First-principles data

crystal & space group & case & expt. & functional & remark & result \\
\hline
MgAg2TiSe4 & I-4 & (100) surface, 14.8 Å film & - & DFT-PBEsol & - & surface energy γ 0.29 J m-2 \\
CrAcTeO$_{6}$ & No. 149 & - & - & r²SCAN+U & - & average volume of chromium atoms by Bader partitioning 7.8 Å^3; average volume of actinium atoms by Bader partitioning 22.6 Å^3; average volume of tellurium atoms by Bader partitioning 8.5 Å^3; average volume of oxygen atoms by Bader partitioning 14.6 Å^3 \\
Sc4MnGa3 & R-3m & - & - & DFT-r2SCAN & - & real part of the relative permittivity at 633 nm 6.0; imaginary part of the dielectric function at 633 nm 20 \\
CdZn3Te4 & P1 & - & - & DFT-HSE06 & - & theoretical widest DOS gap near the Fermi level E$_{F}$ 1.900 eV; theoretical occupied-unoccupied gap 1.900 eV \\
Al$_{3}$Fe$_{2}$Si$_{3}$ & No. 14 & at 300 K & - & DFT-r2SCAN & - & median phonon mean free path for heat conduction 46 nm; median v$_{g}$ of heat-carrying phonons 4.3 km s⁻¹; median relaxation time of heat-carrying phonons 9.4 ps \\
HfTeO5 & C2/c & (110) surface & - & r²SCAN+rVV10 & may be polar & surface energy γ 1.61 J m-2 \\
GaIn$_{2}$BiS$_{6}$ & No. 11 & Ga vacancy (V$_{\mathrm{Ga}}$) & - & DFT-HSE06 & further charges may be stable & (+3/+1) level relative to the valence band maximum 1.02 eV; (+3/+1) level's depth below the conduction band minimum 1.70 eV; (+1/-1) level relative to the valence band maximum 1.49 eV; (+1/-1) level's depth below the conduction band minimum 1.23 eV; (-1/-3) level relative to the valence band maximum 1.66 eV; (-1/-3) level's depth below the conduction band minimum 1.06 eV \\
Fe2Ni3Ir2 & C2/m & - & - & DFT-r2SCAN & - & shear modulus G 99.7 GPa; E-modulus 262 GPa; Poisson ratio (ν) 0.31; ρ$_{calc}$ 13.1 g cm⁻³; bulk modulus under hydrostatic loading 235 GPa; universal elastic anisotropy index 0.90 \\
RhSc$_{3}$O$_{6}$ & No. 206 & neutral O vacancy (V$_{\mathrm{O}}$) & - & DFT-r2SCAN & - & vacancy-induced Δμ$_{tot}$ 0.00 μ_B \\
CoLiSO$_{4}$F & No. 2 & Mn-for-Co substitution (Mn$_{\mathrm{Co}}$) (site 1 of 2), 1 in 4 & - & DFT-r2SCAN & - & net magnetic moment of the simulation cell (spin only) 14 μ_B; maximum atom-resolved spin moment 4.369 μ_B \\
Ba2Ag3Ga & Imm2 & - & - & DFT-r2SCAN & - & V$_{zz}$(Ba) -4.55 ×10²¹ V/m²; EFG asymmetry (Ba) 0.24; abs(C$_{Q}$) for Ba 26.0 MHz; highest pure quadrupole resonance frequency of barium 13.1 MHz; V$_{zz}$(Ga) 3.71 ×10²¹ V/m²; EFG asymmetry (Ga) 0.21 \\
ScOs2 & P63/mmc & - & - & DFT-r2SCAN & - & formation energy -0.42 eV per atom \\
I4/mmm Ba2SnO4(001) on P42/mnm TiO2(100), fit 2 & - & - & - & r²SCAN+rVV10 with HSE06 band edges & - & valence band step from TiO$_{2}$ to Ba$_{2}$SnO$_{4}$ 2.16 eV; conduction band step from TiO$_{2}$ to Ba$_{2}$SnO$_{4}$ 3.20 eV \\
MgIn2S4 & I-42m & at 600 K & - & r²SCAN+rVV10 & - & lattice thermal conductivity along the a axis 4.0 W/m·K; κ$_{ph}$ ∥ b 4.0 W/m·K; lattice part of the thermal conductivity along c 2.7 W/m·K \\
(110) Fe$_{4}$CaSr$_{3}$O$_{12}$ surface & No. 38 & outermost layer 4 O, subsurface Sr$_{3}$CaFe$_{4}$O$_{4}$ & - & DFT-r2SCAN & - & magnetization integrated within the sphere around each topmost Fe atom 2.82 μ_B \\
MgTa2S4 & Imm2 & holes & - & r²SCAN + spin-orbit coupling & The undoped crystal's own electrons and holes change the coefficient by 10 μV/K or more up to 10¹⁸ per cm³ at 300 K, up to 10¹⁹ at 600 K and up to 10²⁰ at 900 K, and the second set's often at heavier doping and lower temperature too. Those values, of which some even have their sign reversed, hang on the gap, and on giving electrons and holes the same relaxation time. r2SCAN usually makes a gap too narrow. HSE06 gives these bands a gap of 0.48 eV & thermoelectric power (TEP) at 900 K with doping of 1e+18 per cubic centimetre -49 uV/K; thermoelectric power (TEP) at 900 K with doping of 1e+19 per cubic centimetre 8 uV/K; thermoelectric power (TEP) at 900 K with doping of 1e+20 per cubic centimetre 183 uV/K; thermoelectric power (TEP) at 900 K with doping of 1e+21 per cubic centimetre 89 uV/K \\
HfTe$_{4}$ & No. 124 & - & - & PBEsol + spin-orbit coupling & - & ħΩ_p 2.3 eV; ⟨v_F²⟩^(1/2) 0.46 ×10⁶ m/s; electron–phonon coupling-weighted log-average phonon energy ħω_log 9.5 meV; root-mean-square phonon energy ħω_2 weighted by electron–phonon coupling 12 meV; λ⟨(ħω)²⟩ 36 meV²; phonon energy at which the cumulative electron-phonon coupling λ(ω) reaches half its total 12 meV \\
HfBaSe$_{2}$S & No. 123 & - & - & r²SCAN+rVV10 & - & theoretical band gap E$_{g}$ 0.68 eV \\
double perovskite InBa$_{2}$SbO$_{6}$ & - & - & - & DFT-r2SCAN & - & optical dielectric constant 4.26; ionic dielectric constant 13.9; index of refraction (n) 2.07; refractive index anisotropy (Δn) 0.000; R (below E$_{g}$) 0.121; electronic polarizability 17.7 Å³ per formula unit \\
Mg$_{34}$SiTe$_{36}$ & No. 115 & - & - & r²SCAN+rVV10 & - & total magnetic moment per atom 0.00 μB/atom \\
ReZnSr$_{2}$O$_{6}$ & No. 14 & - & - & DFT-HSE06 & - & theoretical band gap E$_{g}$ 1.16 eV \\
AlS$_{2}$H & No. 36 & - & - & DFT-HSE06 & - & theoretical smallest direct gap 2.83 eV; theoretical energy gap including spin-orbit interaction 2.83 eV \\
RhRb$_{2}$Cl$_{4}$F$_{2}$ & No. 12 & - & - & r²SCAN+rVV10 & - & formation energy -1.82 eV per atom \\
Pu$_{2}$PaTl$_{3}$Se$_{6}$ & No. 12 & - & - & DFT-HSE06 & - & theoretical smallest direct gap 0.77 eV \\
SiSe$_{2}$(110) (Ibam) contacted by IrO$_{2}$(101) (P4$_{2}$/mnm) & - & - & - & r²SCAN+rVV10 with HSE06 band edges & this method failed a lab check: a barrier's change between two metals on one substrate & n-type barrier height 1.48 eV; p-type barrier height 1.18 eV \\
m-HfO$_{2}$ & - & S-for-O substitution neighboring a H interstitial defect (S$_{\mathrm{O}}$–H$_{\mathrm{i}}$) & - & DFT-r2SCAN & a level of S_O–H_i may be missing & binding energy (S$_{\mathrm{O}}$[+2] + H$_{\mathrm{i}}$[+1] -> (S$_{\mathrm{O}}$–H$_{\mathrm{i}}$)[+3], energy released on pairing) -0.02 eV; binding energy (S$_{\mathrm{O}}$[0] + H$_{\mathrm{i}}$[+1] -> (S$_{\mathrm{O}}$–H$_{\mathrm{i}}$)[+1], energy released on pairing) 0.35 eV; binding energy (S$_{\mathrm{O}}$[0] + H$_{\mathrm{i}}$[-1] -> (S$_{\mathrm{O}}$–H$_{\mathrm{i}}$)[-1], energy released on pairing) 0.34 eV \\
Rb3Na2IrO6 & C2/m & - & - & DFT-r2SCAN & - & Rb 4p orbital occupancy per atom 5.9; normalized first moment of the occupied Rb 4p projected density of states about E$_{F}$ -10.86 eV; Ir 5d orbital occupancy per atom 5.9; normalized first moment of the occupied Ir 5d projected density of states about E$_{F}$ -5.56 eV; O 2p orbital occupancy per atom 5.0; normalized first moment of the occupied O 2p projected density of states about E$_{F}$ -2.41 eV \\
W$_{4}$Te$_{3}$S$_{5}$ & No. 6 & - & - & r²SCAN+rVV10 & doubtful: it includes the strain energy of another functional's geometry & formation energy -0.56 eV per atom \\
TaYBa$_{2}$S$_{6}$ & No. 225 & - & - & DFT-HSE06 & - & theoretical band gap E$_{g}$ 1.27 eV \\
ZnS$_{0.509}$Se$_{0.491}$ & No. 216 & random mixed crystal & - & DFT-r2SCAN & - & formation energy -0.91 eV per atom \\
calcium titanate-type Al$_{2}$MgO$_{4}$ & - & - & Al2MgO4 (cubic spinel, Fd-3m): highest zone-centre phonon = 768 cm⁻¹ (single crystal, confocal Raman) & DFT-PBEsol & without LO-TO splitting & highest optical phonon frequency at Γ 786 cm⁻¹ \\
TiInTlKCl$_{6}$ & No. 146 & -1% biaxial strain in the (11-20) plane & - & DFT-HSE06 & - & total magnetic moment per atom 0.10 μB/atom \\